Au2BiInSn (C2/m, No. 12) / r2SCAN+rVV10 / EFG Vzz (Bi) 10.5 ×10²¹ V/m² / Bi-site field-gradient asymmetry parameter 0.63 / Bi quadrupolar coupling constant CQ (absolute value) 107 MHz / highest Bi NQR frequency 17.3 MHz
NbTaTiZr (F-43m, No. 216) / r²SCAN / theoretical band gap including spin-orbit coupling 0.00 eV
In2O16Rb2Te6 (P-1, No. 2), substitutional Sb impurity at the Te site, Wyckoff position 2i (0.22, 0.51, 0.92), at the chemical potential limit that most favours the defect / r2SCAN with HSE06 band edges / defect formation energy at mid-gap 1.00 eV
C4MoSiV2 (P3m1, No. 156), -1.5% equibiaxial strain in (0001) / PET-MAD-S 1.6 (machine-learned potential) / minimum optical phonon frequency ω_min at the Γ point (imaginary modes negative) 82.28 cm^-1
Sc4PdGa2Al (R-3m) / r²SCAN / avg. Bader vol. (Sc) 11.9 Å³ / avg. Bader vol. (Pd) 26.6 Å³ / avg. Bader vol. (Ga) 25.1 Å³ / avg. Bader vol. (Al) 25.3 Å³
MgH2 (Pnma) / r²SCAN / average volume per atom 8.2 Å³ per atom [observed: MgH2 (P42/mnm): volume = 10.27 Å³/atom (diffraction)]
HfPtS8Zr2 (P2/m, No. 10) / rev-vdW-DF2 / formation energy -1.37 eV atom⁻¹
AuGe4Na3 (Pmmn, No. 59) / r²SCAN / Au 5d projected DOS at the Fermi level (states/eV per Au atom) 0.010 / Ge 4s projected DOS at the Fermi level (states/eV per Ge atom) 0.009 / Ge 4p projected DOS at the Fermi level (states/eV per Ge atom) 0.077
bischofite (MgCl2·6H2O) / r2SCAN+rVV10 / average volume per atom 9.6 Å³ per atom [observed: volume = 10.11 Å³/atom (diffraction)]
Al4Ba3O9 (P-1, No. 2), (010)-oriented surface, O-terminated, with 2 Al beneath, from the bulk band edges / r²SCAN / surface EA 1.35 eV
F5In2Sc (C2/c, No. 15) / r²SCAN / ∂Eg/∂p -309 meV/GPa / theoretical V(dE_g/dV) 6.54 eV / theoretical slope of the minimum direct gap vs. ln(V/V0) 4.40 eV / B 21.2 GPa
B2BaHfO6 (R-3, No. 148) / r²SCAN / formation energy -3.21 eV atom⁻¹